| Compound | Symmetry | Case | Method | Theoretical minimum vertical band gap [eV] | measured |
|---|---|---|---|---|---|
| Cl4NRe | I4 | +0.8% uniaxial strain along [001] | HSE06@PBE | 2.281 | - |
| zinc blende CdS | F-43m | - | GW (G0W0@PBE) | 1.928 | band gap 2.42 eV (sphalerite, 298 K) |
| cooperite (PtS) | - | +1% uniaxial strain along [001] | PBEsol | 0.454 | PtS (tetragonal, B17, P42/mmc): band gap 0.64 eV (polycrystal, thermal gap, p-type) |
| GaAlSb2 | Cm | - | LDA | 0.440 | - |
| FPSrZn | P4/nmm | - | PBE | 0.881 | - |
| ordered Zn0.5Cd0.5Te | P-4m2 | - | HSE06@PBE | 1.693 | - |
| AlBe2ClN2 | P-6m2 | - | r2SCAN | 2.696 | - |
| rock-salt NaBr | Fm-3m | at 0.5 GPa | GW (G0W0@PBE) | 6.647 | NaBr (Fm-3m) at ambient pressure: band gap 7.1 eV |